Simulation summary

DFT-PBEsol gives ZnNaAs (P4/nmm) an average linear thermal expansion coefficient at 300 K of 22.45 ppm/°C, a mode-averaged Grüneisen parameter at T = 300 K of 1.425, a Cp (300 K) of 73.95 J/(mol K) and an entropy at 298.15 K of 111.57 J/(mol K).

PBEsol, harmonic, at constant volume predicts that alpha-YC₂ has an isochoric heat capacity at T = 298 K from harmonic lattice dynamics (DFT-PBEsol) of 55.8 J/(mol K).

a learned potential, harmonic, at constant volume, on a structure that the potential relaxed and DFT didn't gives Al₄CrO₁₀H₅ (Cm) a lattice specific heat C_v at 298 K (harmonic phonons, ML potential) of 256 J/(mol K).

PET-MAD, harmonic (on a structure that the potential relaxed and DFT didn't) gives V₂H (P4₂/nnm) (element: H) an ω_upper/ω_lower of the lowest phonon gap (MLIP, 1 if none) of 3.14, a MLIP zero-point energy E_ZPE of 115.4 meV/atom, a vibrational entropy at 298 K from a machine-learning potential of 58.5 J/(mol K), a lattice specific heat C_v at 298 K (harmonic phonons, ML potential) of 47.4 J/(mol K), an average vibrational frequency of H from a machine-learning potential of 1451 1/cm and a single-axis rms vibrational amplitude of hydrogen at 298 K with a machine learning interatomic potential of 0.148 Å.

When Al (Fm-3m) is measured, the linear thermal expansion coefficient is 23 10⁻⁶/K (293 K, selected literature value), the Grüneisen parameter is 2.17 (fcc), the heat capacity is 24.4 J/(mol K) (298.15 K, evaluated compilation) and the standard entropy is 28.3 J/(mol K) (fcc, 298 K). DFT-PBEsol predicts that Al has an average linear thermal expansion coefficient at 300 K of 19.82 ppm/°C, a mode-averaged Grüneisen parameter at T = 300 K of 2.055, a Cp (300 K) of 23.91 J/(mol K) and an entropy at 298.15 K of 27.00 J/(mol K).

DFT-PBEsol predicts that TaHf₃C₄ (Pm3̄m) has an average linear thermal expansion coefficient at 300 K of 5.513 ppm/°C, a mode-averaged Grüneisen parameter at T = 300 K of 1.756, a Cp (300 K) of 151.44 J/(mol K) and an entropy at 298.15 K of 158.24 J/(mol K).

PET-OMAD-S (machine-learned potential) gives Al₂InN₃ (I4̄m2) a lowest zone-center optical phonon frequency (negative if imaginary) of 153.6 1/cm, an average linear thermal expansion coefficient at 300 K of 3.627 ppm/°C, a mode-averaged Grüneisen parameter at T = 300 K of 0.798, a Cp (300 K) of 102.00 J/(mol K) and an entropy at 298.15 K of 87.66 J/(mol K).

PET-OMAD-S (machine-learned potential) gives Au₂RhSc₃ (P3̄m1) an average linear thermal expansion coefficient at 300 K of 11.84 ppm/°C, a mode-averaged Grüneisen parameter at T = 300 K of 1.895, a Cp (300 K) of 146.04 J/(mol K) and an entropy at 298.15 K of 244.20 J/(mol K).

PBEsol, quasi-harmonic to first order, at constant pressure predicts that TiHf₂LiN₄ (I4̄m2) has a PBEsol specific heat at constant pressure at 300 K of 156.8 J/(mol K).

a learned potential, harmonic, at constant volume, on a structure that the potential relaxed and DFT didn't gives InTlSe₂ (I4̄m2) (element: Tl) a lattice specific heat C_v at 298 K (harmonic phonons, ML potential) of 96.8 J/(mol K).

r2SCAN, harmonic gives Co2(CN2)3 (R-3c) an upper edge divided by lower edge of the lowest-frequency gap in the r2SCAN phonon spectrum (set to 1 without a gap) of 1.02, a zero-point energy (r2SCAN) of 120.8 meV/atom and a lattice vibrational entropy (r2SCAN, T = 298 K) of 129 J/(mol K).

Measurements on ZnSe (F-43m) find a linear thermal expansion coefficient of 7.1 10⁻⁶/K (273 K), a linear thermal expansion coefficient of 7 10⁻⁶/K (300 K) and a heat capacity of 49 J/(mol K) (polycrystal, CVD). Measurements on ZnSe (zincblende, F-43m) find a linear thermal expansion coefficient of 7.6 10⁻⁶/K and a Grüneisen parameter of 0 (low-temperature limit, from thermal expansion). PET-OMAD-S (machine-learned potential) gives hexagonal ZnSe a lowest zone-center optical phonon frequency (negative if imaginary) of 54.42 1/cm, an average linear thermal expansion coefficient at 300 K of 8.922 ppm/°C, a CTE perpendicular to c at 300 K of 8.996 ppm/°C, a linear thermal expansion coefficient parallel to the c axis at 300 K of 8.775 ppm/°C, a mode-averaged Grüneisen parameter at T = 300 K of 0.969 and a Cp (300 K) of 47.70 J/(mol K).

a learned potential, quasi-harmonic to first order, at constant pressure, on a structure that the potential relaxed and DFT didn't predicts that Y2TiOs3Al8 (Cmcm) has a constant-pressure heat capacity at 300 K from a machine-learning potential of 318 J/(mol K).

a learned potential, harmonic, at constant volume, on a structure that the potential relaxed and DFT didn't predicts that WTeO₆ (P2₁/c) (element: Te) has a lattice specific heat C_v at 298 K (harmonic phonons, ML potential) of 142.4 J/(mol K).

As measured, KI (Fm-3m) has a linear thermal expansion coefficient of 40 10⁻⁶/K (300 K), a Grüneisen parameter of 1.45 (NaCl structure, 298 K, thermal expansion data), a heat capacity of 52.93 J/(mol K) (298 K) and a standard entropy of 106.3 J/(mol K) (298.15 K). PET-OMAD-S (machine-learned potential) predicts that B1 KI has an average linear thermal expansion coefficient at 300 K of 38.99 ppm/°C, a mode-averaged Grüneisen parameter at T = 300 K of 1.454, a Cp (300 K) of 51.86 J/(mol K) and an entropy at 298.15 K of 109.84 J/(mol K).

DFT-PBEsol predicts that SnZnLu (F4̄3m) has a lowest zone-center optical phonon frequency (negative if imaginary) of 132.0 1/cm, an average linear thermal expansion coefficient at 300 K of 19.57 ppm/°C, a mode-averaged Grüneisen parameter at T = 300 K of 2.181, a Cp (300 K) of 76.44 J/(mol K) and an entropy at 298.15 K of 129.30 J/(mol K).